Calculated properties

Within r²SCAN, orthorhombic Ni2Mg3Ge2 in Pbcm is found to have a nearest neighbours (Ni–Ge) of 2.31 Å, a nearest neighbours (Mg–Ni) of 2.64 Å and a nearest neighbours (Mg–Ge) of 2.72 Å. Within r²SCAN+rVV10, InP (600 K) is found to have a lattice thermal conductivity of 25 W/(m K), an isotopically pure lattice thermal conductivity of 25 W/(m K), a lattice thermal conductivity in 100 nm grains of 8.9 W/(m K), a lattice thermal diffusivity of 16 mm²/s, an isochoric heat capacity of 1.58 MJ/(m³ K) and a heat capacity weighted anharmonic linewidth percent of frequency of 0.86. rhombohedral InTeS2 in R-3m was studied in r²SCAN+rVV10, where its plasma frequency equals 3.60 eV, its rms Fermi velocity equals 6.15 ×10⁵ m/s, its resistivity times mean free path equals 24.6 ×10⁻¹⁶ Ω m², its lowest plasma frequency equals 1.82 eV, its highest plasma frequency equals 4.22 eV and its resistivity times mean free path along best axis equals 18.4 ×10⁻¹⁶ Ω m². Pt2Mo-type MoNi2 in Immm was studied in r²SCAN, where its elastic constant (C11) equals 413 GPa, its elastic constant (C12) equals 221 GPa, its elastic constant (C13) equals 125 GPa, its elastic constant (C22) equals 335 GPa, its elastic constant (C23) equals 211 GPa and its elastic constant (C33) equals 449 GPa. Within r²SCAN, cubic PbY3C in Pm-3m (+1.6% (110) biaxial strain) is found to have a density of 6.662 g/cm³, a mean distance to the nearest neighbour of 2.666 Å, a shortest distance from Y to its first shell of neighbours of 2.464 Å, a longest distance from Y to its first shell of neighbours of 2.493 Å and a strain normal to the (110) plane of -0.761 %. Within r²SCAN+U, tetragonal TiCrAlO6 in P42nm (remark: has imaginary modes; without LO-TO splitting) is found to have a highest zone-center phonon frequency of 812 cm-1. Within r²SCAN+U, triclinic TiNa3P3O9N in P1 is found to have a volume of 12.7 Å³/atom. In experiments on TiNa3P3O9N (P213), the volume is 12.60 Å³/atom (298 K, diffraction). Within r²SCAN, tetragonal In5CoY in P4/mmm is found to have an interband ε2 (3 eV) of 16 and an interband ε2 (5 eV) of 7.7. Within r²SCAN, monoclinic AlZn3Cu6 in P21/m is found to have a plasma frequency of 8.08 eV, a rms Fermi velocity of 11.0 ×10⁵ m/s, a resistivity times mean free path of 8.54 ×10⁻¹⁶ Ω m², a lowest plasma frequency of 7.68 eV, a highest plasma frequency of 8.28 eV and a resistivity times mean free path along best axis of 8.12 ×10⁻¹⁶ Ω m². Ac2Pd6Si in R-3m was studied in r²SCAN, where its formation energy equals -0.86 eV/atom. tetragonal ordered TiCoNiGa0.5Al0.5 in P-4m2 was studied in MS0 (remark: doubtful: it includes the strain energy of another functional's geometry), where its formation energy equals -0.59 eV/atom. Within r²SCAN, trigonal Sc7B2N5H2 in P3m1 is found to have a calculated band gap of 0.00 eV. Within r²SCAN, AgZn(SeO4)2 in C2/m is found to have an energy above hull of 17 meV/atom, a cohesive energy of 3.43 eV/atom and a density of 4.79 g/cm³. Hf3SnO8 in P2 was studied in the Bethe-Salpeter equation (on r²SCAN's bands), where its binding energy of the lowest singlet exciton by the Bethe-Salpeter equation equals 0.629 eV, its height of the lowest singlet exciton above the lowest triplet equals 112.0 meV, its best-polarised oscillator strength of the first bright exciton equals 0.5 per nm³, its total oscillator strength of the first bright exciton equals 0.16 per nm³, its separation of the lowest singlet from the first that isn't dark equals 0.000 meV and its height of the first bright exciton above the lowest singlet equals 0.000 meV. Within r²SCAN+rVV10, monolayer GeS on Ti(11-20) (remark: the sheet didn't stay whole) is found to have a unrelaxed work of separation of 8.694 J/m², a spacing of -0.007 Å, a work function of the contact of 3.353 eV and a change of vacuum level on adding the sheet of 1.322 eV. Within MACE-MPA-0+D3(BJ) (machine-learned potential), monoclinic Ga4SrSe7 in C2/c is found to have a formation energy of -0.82 eV/atom. trigonal AlRbSe2O8 in P-3m1 (external pressure of 8 GPa) was studied in PBEsol+D3, where its mean electron effective mass equals 0.49 m_e. orthorhombic TiCa7N6 in Ibam was studied in r²SCAN, where its net magnetic moment equals 0.00 μB/atom. tetragonal BiBaRbO4 in I4mm was studied in r²SCAN, where its electrons per atom (filled shells, Rb 4p) equals 6.0, its band centre from the valence band top (filled shells, Rb 4p) equals -8.83 eV, its electrons per atom (filled shells, Ba 5p) equals 5.9, its band centre from the valence band top (filled shells, Ba 5p) equals -10.58 eV, its electrons per atom (filled shells, Bi 6s) equals 1.0 and its band centre from the valence band top (filled shells, Bi 6s) equals -8.35 eV. rhombohedral ordered Cd0.75Hg0.25Se in R3m was studied in PBEsol, where its lowest optical phonon at the zone centre (negative if imaginary) equals 21.62 cm⁻¹. hexagonal AlHf2 in P63/mmc was studied in SevenNet-l3i5 (machine-learned potential), where its lowest optical phonon at the zone centre (negative if imaginary) equals 50.06 cm⁻¹. La2ZnInSe5 in Cmc21 was studied in r²SCAN+rVV10, where its plasma frequency equals 1.85 eV, its rms Fermi velocity equals 2.98 ×10⁵ m/s, its resistivity times mean free path equals 45.3 ×10⁻¹⁶ Ω m², its lowest plasma frequency equals 1.65 eV, its highest plasma frequency equals 2.11 eV and its resistivity times mean free path along best axis equals 37.0 ×10⁻¹⁶ Ω m². monoclinic ZnCu2SiTe2Se2 in C2 was studied in r²SCAN, where its mean Bader basin volume (Cu) equals 15.9 Å³, its mean Bader basin volume (Zn) equals 16.1 Å³, its mean Bader basin volume (Si) equals 13.6 Å³, its mean Bader basin volume (Te) equals 35.0 Å³ and its mean Bader basin volume (Se) equals 29.3 Å³. Within r²SCAN, amorphous Hf0.7Sc0.3O1.35N0.34 on GaN (remark: a learned potential made the glass) is found to have an insulator density of 7.73 g/cm³ and an insulator's optical permittivity of 4.65. Within r²SCAN+SOC, monoclinic ordered Rb2Sn0.5Si0.5S3 in Cm is found to have a valence spin splitting of 0.00 meV and a conduction spin splitting of 0.00 meV. Ca2MgRh3 in P63/mmc was studied in r²SCAN, where its quadrupole coupling size (Mg) equals 11.3 MHz, its highest NQR line (Mg) equals 3.39 MHz, its field gradient Vzz (Rh) equals -4.88 ×10²¹ V/m² and its field gradient's asymmetry (Rh) equals 0.08. Within r²SCAN, orthorhombic RuHfSi (110) in Ima2 is found to have a surface energy of 2.61 J/m2. tetragonal AuAgPt2Zr8 in I4/mmm was studied in EAM (force field), where its lowest optical phonon at the zone centre (negative if imaginary) equals 52.94 cm⁻¹. Within HSE06, Cu3VTeS3 in R3m is found to have a calculated least direct gap of 2.01 eV and a calculated band gap with spin-orbit coupling of 1.54 eV. tetragonal MoCu2Se4 in I-42m was studied in r²SCAN+rVV10 and r²SCAN, where its strongest Raman line equals 262 cm-1, its strongest Raman line percent of area equals 51, its strongest Raman line efficiency equals 10000 ×10⁻⁹ per cm per sr, its total Raman efficiency equals 20000 ×10⁻⁹ per cm per sr and its mean electronic permittivity equals 8.22. triclinic AlGaMo in P-1 was studied in r²SCAN, where its states at the Fermi level per eV per atom of its element (Mo 4d) equals 0.48, its states at the Fermi level per eV per atom of its element (Ga 4s) equals 0.014, its states at the Fermi level per eV per atom of its element (Ga 4p) equals 0.072 and its states at the Fermi level per eV per atom of its element (Al 3p) equals 0.072. BiSbP in P-1 was studied in r²SCAN+rVV10, where its formation energy equals 0.08 eV/atom.